- Ru₂PtNiN (P4/mmm), under 10 GPa pressure: PBEsol+DMFT Sommerfeld constant 17.750 mJ/(mol K²)
- Bi₄Ru₂O₁₁ (P1̄): r2SCAN meta-GGA S_vib(50 K) 46 J/(mol K), S_vib(100 K) 128 J/(mol K), S_vib(200 K) 286 J/(mol K), S_vib(298 K) 413 J/(mol K), S_vib(600 K) 677 J/(mol K), S_vib(1000 K) 886 J/(mol K)
- La₂PtZn₃Al₄ (P4̄m2): r2SCAN meta-GGA energy above the hull (EAH) 48 meV per atom, cohesive energy 3.88 eV per atom, DOS at the Fermi level 0.40 per eV per atom, bare linear specific-heat coefficient γb 9.4 mJ/(mol K²), density 6.51 g/cc, formation energy per atom including spin-orbit coupling -0.641 eV per atom
- Co2B (I4/mcm), -0.5% uniaxial strain along [110]: PBEsol+DMFT Sommerfeld constant 32.07 mJ/(mol K²) [experiment: unstrained Co2B (I4/mcm): Sommerfeld coefficient 13.401 mJ/(mol K²)]
- LaSiBi (Cmcm): r²SCAN+rVV10 energy above the hull (EAH) 132 meV per atom, cohesive energy 4.60 eV per atom, DOS at the Fermi level 0.37 per eV per atom, bare linear specific-heat coefficient γb 2.61 mJ/(mol K²), density 7.49 g/cc, formation energy per atom including spin-orbit coupling -0.746 eV per atom
- melt-quenched amorphous aluminum-yttrium-nickel (75 at.% Al, 13.3 at.% Y and 11.7 at.% Ni): r2SCAN meta-GGA (remark: a learned potential made the glass) DOS at the Fermi level 0.38 per eV per atom, bare electronic specific heat coefficient 1.08 ×10⁻⁴ k_B/K per atom
- amorphous Si71H19O10 at 2.207 g/cm³: r²SCAN+rVV10 (remark: a learned potential made the glass) phonon entropy Sph (T = 300 K) 2.06 k_B per atom, vibrational zero-point energy 93.8 meV per atom
- (001)-oriented GdRuO₄ surface (P2₁/c), 3.6 Å thick film: PBEsol+DMFT (remark: not the ground state) Sommerfeld constant 80.58 mJ/(mol K²)
- CaNiPd₂Ga₄ (R3̄m): r2SCAN meta-GGA energy above the hull (EAH) 99 meV per atom, cohesive energy 3.83 eV per atom, DOS at the Fermi level 0.33 per eV per atom, bare linear specific-heat coefficient γb 6.24 mJ/(mol K²), density 7.21 g/cc
- BaIn2(P2O7)2 (C2/c): r2SCAN meta-GGA isochoric heat capacity CV at T = 50 K 69 J/(mol K), isochoric heat capacity CV at T = 100 K 155 J/(mol K), isochoric heat capacity CV at T = 200 K 271 J/(mol K), isochoric heat capacity CV at T = 298 K 342 J/(mol K), isochoric heat capacity CV at T = 600 K 452 J/(mol K), isochoric heat capacity CV at T = 1000 K 494 J/(mol K)
- KPu₄Cl₁₂ (Im3̄): r²SCAN+rVV10 energy above the hull (EAH) 97 meV per atom, cohesive energy 4.25 eV per atom, DOS at the Fermi level 0.54 per eV per atom, bare linear specific-heat coefficient γb 21.8 mJ/(mol K²), density 4.36 g/cc, formation energy per atom including spin-orbit coupling -2.361 eV per atom
- ZnTeO4 (P2/c): r²SCAN+rVV10, harmonic maximum phonon frequency (r2SCAN) 824 1/cm, r²SCAN-calculated S_vib at 298 K 108.6 J/(mol K), wavenumber of the largest imaginary mode at the r²SCAN level (written as negative, 0 if absent) 0 1/cm, 1D u_rms(Te) at 0 K (r2SCAN) 0.0282 Å, mean vibration frequency of tellurium atoms with the r²SCAN meta-GGA 252 1/cm, mean force constant of Te (r2SCAN) 711 N/m
- La₂Cu₂P₃ (C2/m): r2SCAN meta-GGA energy above the hull (EAH) 19 meV per atom, cohesive energy 4.78 eV per atom, DOS at the Fermi level 0.03 per eV per atom, bare linear specific-heat coefficient γb 0.49 mJ/(mol K²), density 5.81 g/cc
- (112̄0)-oriented MgLaNi₂Si₂ surface (P3̄m1), 8.2 Å thick film: PBEsol+DMFT Sommerfeld constant 13.368 mJ/(mol K²)
- SrCaCo4N4 (I422): PBEsol+DMFT Sommerfeld constant 5.55 mJ/(mol K²)
- Ti2Ga3 (Fdd2): r2SCAN meta-GGA energy above the hull (EAH) 8 meV per atom, cohesive energy 4.08 eV per atom, DOS at the Fermi level 0.49 per eV per atom, bare linear specific-heat coefficient γb 5.75 mJ/(mol K²), density 6.51 g/cc
- Zr₂PdZn (I4/mmm): r2SCAN meta-GGA energy above the hull (EAH) 109 meV per atom, cohesive energy 4.63 eV per atom, DOS at the Fermi level 1.02 per eV per atom, bare linear specific-heat coefficient γb 9.60 mJ/(mol K²), density 8.05 g/cc
- ZrNi₅P₂ (Immm): r2SCAN meta-GGA energy above the hull (EAH) 58 meV per atom, cohesive energy 5.15 eV per atom, DOS at the Fermi level 0.75 per eV per atom, bare linear specific-heat coefficient γb 14.16 mJ/(mol K²), density 7.63 g/cc
- BaCa₂Ag₂Sn₂ (R3̄m): r2SCAN meta-GGA energy above the hull (EAH) 8 meV per atom, cohesive energy 3.23 eV per atom, DOS at the Fermi level 0.11 per eV per atom, bare linear specific-heat coefficient γb 1.75 mJ/(mol K²), density 5.30 g/cc, formation energy per atom including spin-orbit coupling -0.597 eV per atom
- Nb3Sb (Pm-3n): r²SCAN, harmonic, at constant volume constant-volume heat capacity at 298 K (r2SCAN, harmonic approximation) 94.0 J/(mol K) [experiment: Nb0.75Sb0.25 (alloy, Pm-3n): heat capacity 24.45 J/(mol K) (300 K, heat-pulse calorimetry)]
- RhNi3 (Pmmn): PBEsol+DMFT Sommerfeld constant 49.96 mJ/(mol K²)
- Sr3Te2S (P-3m1): r²SCAN+rVV10 S_vib(50 K) 36.0 J/(mol K), S_vib(100 K) 101.4 J/(mol K), S_vib(200 K) 192.0 J/(mol K), S_vib(298 K) 249.6 J/(mol K), S_vib(600 K) 352.2 J/(mol K), S_vib(1000 K) 428.4 J/(mol K)
- Sr₂TmTaO₆ (P2₁/c): r2SCAN meta-GGA S_vib(50 K) 19 J/(mol K), S_vib(100 K) 70 J/(mol K), S_vib(200 K) 165 J/(mol K), S_vib(298 K) 241 J/(mol K), S_vib(600 K) 396 J/(mol K), S_vib(1000 K) 519 J/(mol K)
- HfNbTaTiC4 (P-1), -2.4% biaxial strain in the (100) plane: PBEsol+DMFT Sommerfeld constant 5.784 mJ/(mol K²)